Computed values

Formula  Symmetry  Case  Theory  Remark  Result  measured
orthorhombic SrB2O4  Pbcn, no. 60  O vacancy, crystallographic site 8d, x/a = 0.09, y/b = 0.24, z/c = 0.59  DD-RSH-CAM  -  (2+/0) transition level above the valence band 5.58 eV; (2+/0) transition level below the conduction band 3.80 eV; (0/−) acceptor level above the valence band 8.63 eV; (0/−) acceptor level below the conduction band 0.74 eV  -
1T-MnSe2  -  -  r²SCAN+rVV10  -  volume-normalised absorption cross-section of a small spherical particle in water over 400–700 nm 16 μm²/μm³; volume-normalised absorption cross-section of a small spherical particle in water over 700–1350 nm 6.4 μm²/μm³  -
orthorhombic RuCo5Zr6  Cmmm, no. 65  -  DFT (r2SCAN)  -  elastic constant C11 232 GPa; elastic constant C12 101 GPa; elastic constant C13 93.3 GPa; elastic constant C22 231 GPa; elastic constant C23 92.0 GPa; elastic constant C33 239 GPa  -
α-Co  P6_3/mmc, no. 194  -  BEEF-vdW  -  atomic volume 11.1 Å³ per atom  volume 11.07 Å³/atom (diffraction)
rhombohedral AcLaAs2  R-3m, no. 166  -  r²SCAN+rVV10  -  effective hole mass parallel to the ab plane 0.35 mₑ; hole eff. mass (c direction) 0.37 mₑ  -
Sc2CuGa8  P4/mmm  (112) surface  DFT (r2SCAN)  -  vacuum work function 4.24 eV  -
monoclinic PdCo4Mn  P2/m, no. 10  -  DFT (r2SCAN)  without LO-TO splitting  ω_max(Γ) 307 1/cm  -
orthorhombic BaCs2Te2  Ibam, no. 72  -  AM05  -  computed minimum direct band gap 2.217 eV  -
tetragonal AlBaGeF  P4/nmm, no. 129  -  r²SCAN with spin–orbit coupling  The undoped crystal's own electrons and holes change the coefficient by 10 μV/K or more up to 10²⁰ per cm³ at 300 K, up to 10²¹ at 600 K and up to 10²¹ at 900 K, and the second set's often at heavier doping and lower temperature too. Those values hang on the overlap, and on giving electrons and holes the same relaxation time. r2SCAN can close a real gap. HSE06 gives these bands no gap  Seebeck coefficient S_a of the undoped material at 300 K 19 uV/K; Seebeck coefficient S_a of the undoped material at 600 K 33 uV/K; Seebeck coefficient S_a of the undoped material at 900 K 34 uV/K  -
NiUO4  Imma  at 600 K  r²SCAN+U  -  intragranular κ_lat along the a axis (grain size 100 nm) 3.5 W/m-K; intragrain lattice thermal conductivity along b for a grain size of 100 nm 3.1 W/m-K; κ_L ∥ c (within one 100 nm grain) 2.4 W/m-K  -
orthorhombic CuPt2Pd5  Immm, no. 71  -  DFT (r2SCAN)  -  average QTAIM charge of Pd 0.02 e; average QTAIM charge of Pt -0.22 e; average QTAIM charge of Cu 0.36 e  -
a-Sn–In–Zn–O (25 at.% Sn, 7.1 at.% In, 3.6 at.% Zn and 64.3 at.% O)  -  -  r²SCAN+rVV10  a learned potential made the glass  harmonic specific heat at 500 K 0.443 J/(g K); harmonic specific heat at 600 K 0.457 J/(g K)  -
triclinic Co5P8O28  P-1, no. 2  -  r²SCAN+U  -  Co 3d electron count per atom (filled states) 6.8; normalized first moment of the occupied Co 3d projected density of states about the VBM -4.58 eV; P 3p electron count per atom (filled states) 1.1; normalized first moment of the occupied P 3p projected density of states about the VBM -5.89 eV; O 2p electron count per atom (filled states) 5.0; normalized first moment of the occupied O 2p projected density of states about the VBM -3.57 eV  -
monoclinic C6H2KN3O7  P2_1/m, no. 11  -  r²SCAN with spin–orbit coupling  -  spin splitting ΔE_VB 0.00 meV; valence-band spin-splitting coefficient α 0.00 eV Å; spin splitting Δ_CB 0.00 meV; conduction-band spin-splitting coefficient α 0.00 eV Å  -
cubic Cu3La3Sb4  I-43d, no. 220  Tb on the La site, at the defect's most favorable μ limit  r²SCAN with HSE06 band edges  -  defect formation energy E^f for a mid-gap Fermi level 0.18 eV  -
CsRbMoS4  P21/m  -  hybrid DFT (HSE06)  -  computed energy band gap 2.57 eV  -
CdPbTeO6  P312  -  DFT (r2SCAN)  -  E_f -1.10 eV/atom  -
hexagonal Zr9C8Sb2 (0001) surface  P-6m2, no. 187  -  DFT (r2SCAN)  -  surface energy γ 0.05 J/m²  -
CoIn2IO8  Cmmm  -  DFT (r2SCAN)  -  formation energy relative to the convex hull 44 meV/atom; atomisation energy per atom 3.89 eV/atom; mass density 6.31 g/cm^3; E_form (SOC) -1.092 eV/atom  -
trigonal MnScCsCl6  P312, no. 149  -  DFT (r2SCAN)  -  atomic volume 32.3 Å³ per atom  -
orthorhombic GeRuO4  Cmmm, no. 65  NM calculation  DFT (r2SCAN)  -  E_f -1.38 eV/atom  -
rhombohedral In2AuNi  R3m, no. 160  -  hybrid DFT (HSE06)  -  lowest Γ-point phonon frequency excluding acoustic modes (imaginary reported as negative) 50.87 1/cm  -
Cr contact to AlGaN2(000-1)  -  -  DFT (r2SCAN)  -  interfacial energy 1.64 J/m²  -
B2 CoTi  Pm-3m, no. 221  -  DFT (r2SCAN)  -  G_iso 89.8 GPa; isotropic Young's modulus 227 GPa; polycrystalline Poisson's ratio ν 0.264; elastic tensor component C11 277 GPa; elastic tensor component C12 102 GPa; elastic tensor component C13 102 GPa  shear modulus 54 GPa, Young's modulus 143 GPa, C11 203 GPa (rectangular parallelepiped resonance), C12 129 GPa (rectangular parallelepiped resonance)